Calculations on MoGaCdO4 (space group No. 160) with r2SCAN+U (remark: the magnetic order is undecided) yield a net magnetic moment μ of 0.43 μB per atom.

Calculations on Rb3KU2Te6 (space group C2/m) with r2SCAN+rVV10 yield a net magnetic moment μ of 0.00 μB per atom.

In the lab, IrBaO3 (C2/m) shows a net moment of 0.006 μB/atom (a weak ferromagnet's, saturated only at 20 T, at 5 K). With r2SCAN, we obtain for 9M-IrBaO3 a net magnetic moment μ of 0.00 μB per atom.

Calculations on Cd9Nb8Hf (space group No. 38) with r2SCAN yield a net magnetic moment μ of 0.00 μB per atom.

With r2SCAN, we obtain for La2O3 (space group Pnma) a net magnetic moment μ of 0.00 μB per atom.

Calculations on NiFeP (space group No. 189) with WC yield a net magnetic moment μ of 0.40 μB per atom.

Calculations on CoPtCu6 (space group P-6m2) with LDA yield a net magnetic moment μ of 0.16 μB per atom.

With r2SCAN+rVV10, we obtain for C14H8Cl2FeN5S2 (space group P-1) a net magnetic moment μ of 0.00 μB per atom.

With r2SCAN, we obtain for PuScLi2Se4 (space group No. 10) a net magnetic moment μ of 0.62 μB per atom.

Calculations on Ba2YbWO6 (space group P-1) with r2SCAN+U yield a net magnetic moment μ of 0.00 μB per atom.

In the lab, AuUSb2 (P4/nmm) shows a saturation moment per atom of 0.2 μB (1.9 K, spontaneous magnetization). Calculations on AuUSb2 (space group No. 129) with PBEsol+SOC (remark: not the ground state; doubtful) yield a net magnetic moment μ of 0.42 μB per atom.

Calculations on Fe9Ga2Ge3Te8 (space group P3m1) with r2SCAN (remark: the magnetic order is undecided) yield a net magnetic moment μ of 0.68 μB per atom.

Calculations on ZrPbSiO5 (space group No. 15) with r2SCAN yield a net magnetic moment μ of 0.00 μB per atom.

Calculations on AlRhMnTi (space group No. 119) with r2SCAN yield a net magnetic moment μ of 0.00 μB per atom.

With r2SCAN+rVV10, we obtain for SnAuTe3 (space group No. 160) a net magnetic moment μ of 0.00 μB per atom.

With r2SCAN, we obtain for MnFeCo2Ir2Ga2 (space group P-4m2) a net magnetic moment μ of 1.18 μB per atom.